{"compound": "BaAgP3O9", "space_group": "P212121, orthorhombic", "system": "carbon dopant on an oxygen site (C_O), site 4a: 0.08 0.4 0.77", "method": "r2SCAN with HSE06 band edges", "remark": "further charges may be stable", "transition level above valence band (0/-1) [eV]": 1.66, "transition level below conduction band (0/-1) [eV]": 3.47, "transition level above valence band (-1/-2) [eV]": 3.45, "transition level below conduction band (-1/-2) [eV]": 1.68}
{"compound": "ScGaAl2N4 (scandium gallium aluminum nitride)", "space_group": "P-42m, tetragonal", "system": "-1.5% axial strain in the [001] direction", "method": "DFT-r2SCAN", "computed smallest direct gap [eV]": 3.894}
{"compound": "NaYMgWO6", "space_group": "P21, monoclinic", "method": "DFT-r2SCAN", "energy above hull [meV/atom]": 0.0, "cohesive energy [eV/atom]": 6.11, "density [g/cm³]": 6.05, "formation energy with spin-orbit coupling [eV/atom]": -2.916}
{"compound": "Ag2BaSnS4(010) (I222) covered by Fe(111) (Im-3m)", "method": "r2SCAN+rVV10", "remark": "this method failed a lab check: work of separation", "work of separation [J/m²]": 2.15}
{"compound": "orthorhombic CaZrO3", "space_group": "Pnma", "system": "N on O's site, site 8d at 0.2 0.56 0.7", "method": "DFT-HSE06", "zero phonon line (electron capture at charge 0) [eV]": 3.48, "relaxation energy (electron capture at charge 0) [eV]": 1.24, "mean phonon energy (electron capture at charge 0) [meV]": 57, "lower bound on the Huang Rhys factor (electron capture at charge 0)": 21.8, "classical barrier to nonradiative capture (electron capture at charge 0) [eV]": 1.02, "emission peak if radiative (electron capture at charge 0) [eV]": 2.24}
{"compound": "La-Fe-Zn compound LaFeZn11", "space_group": "C2/m, monoclinic", "method": "DFT-r2SCAN", "energy of formation [eV/atom]": -0.2}
{"compound": "Ag6(AsF6)F6", "space_group": "R-3, rhombohedral", "method": "DFT-r2SCAN", "log moment slope with log volume": -0.03, "hydrostatic bulk modulus [GPa]": 43.7}
{"compound": "AlSb(110) (F-43m) covered by HfW2(110) (Fd-3m)", "method": "r2SCAN+rVV10", "remark": "this method failed a lab check: work of separation", "work of separation [J/m²]": 2.98}
{"compound": "1T-ZrS2", "method": "r2SCAN+rVV10", "bulk modulus [GPa]": 37, "observed": "bulk modulus 32.7 GPa (powder, synchrotron XRD without pressure medium)"}
{"compound": "Na2Ba6Nb2O9(PO4)2", "space_group": "P-3m1", "method": "DFT-r2SCAN", "elastic constant (C11) [GPa]": 154, "elastic constant (C12) [GPa]": 58.2, "elastic constant (C13) [GPa]": 46.6, "elastic constant (C33) [GPa]": 194, "elastic constant (C44) [GPa]": 43.6, "elastic constant (C14) [GPa]": -2.5}
{"compound": "Sc6O5N", "space_group": "C2/m, monoclinic", "method": "DFT-r2SCAN", "interband ε2 (0.5 eV)": 106, "interband ε2 (0.75 eV)": 43, "interband ε2 (1 eV)": 14, "interband ε2 (1.25 eV)": 6.9, "interband ε2 (1.5 eV)": 4.1, "interband ε2 (2 eV)": 1.9}
{"compound": "Ni-Au-Zn compound Ni2AuZn3", "space_group": "P4/mmm, tetragonal", "system": "lattice fixed to that of Ni2AuCu3", "method": "optB88-vdW", "remark": "doubtful", "density of states within about 0.2 eV of the Fermi level [states/eV per atom]": 0.427}
{"compound": "CuHg2InS4 (copper mercury indium sulfide)", "space_group": "Pmn21, orthorhombic", "system": "nitrogen dopant on a sulfur site (N_S), site 2a: 0 0.16 0.65", "method": "r2SCAN with HSE06 band edges", "transition level above valence band (0/-1) [eV]": 0.03, "transition level below conduction band (0/-1) [eV]": 0.69}
{"compound": "Si10H16O5", "space_group": "P1", "system": "at 2 GPa", "method": "r2SCAN+D3(BJ)", "computed band gap [eV]": 3.3}
{"compound": "Sr2MnNpO6 (strontium manganese neptunium oxide)", "space_group": "P21/c, monoclinic", "method": "r2SCAN+U", "sizes of spin moments (with spin-orbit coupling, Mn) [μB]": 4.08, "sizes of spin moments (with spin-orbit coupling, Np) [μB]": 1.27, "net spin moment (with spin-orbit coupling) [μB per formula unit]": 5.93}
{"compound": "VIrP (vanadium iridium phosphide)", "space_group": "Pnma, orthorhombic", "method": "r2SCAN shifted to the HSE06 gap", "refractive index at long wavelengths": 5.25, "electronic permittivity": 27.5, "refractive index at 589 nm": 5.06, "birefringence at long wavelengths": 0.398, "birefringence at 589 nm": 1.018, "onset of direct absorption at 1 per μm [eV]": 0.93}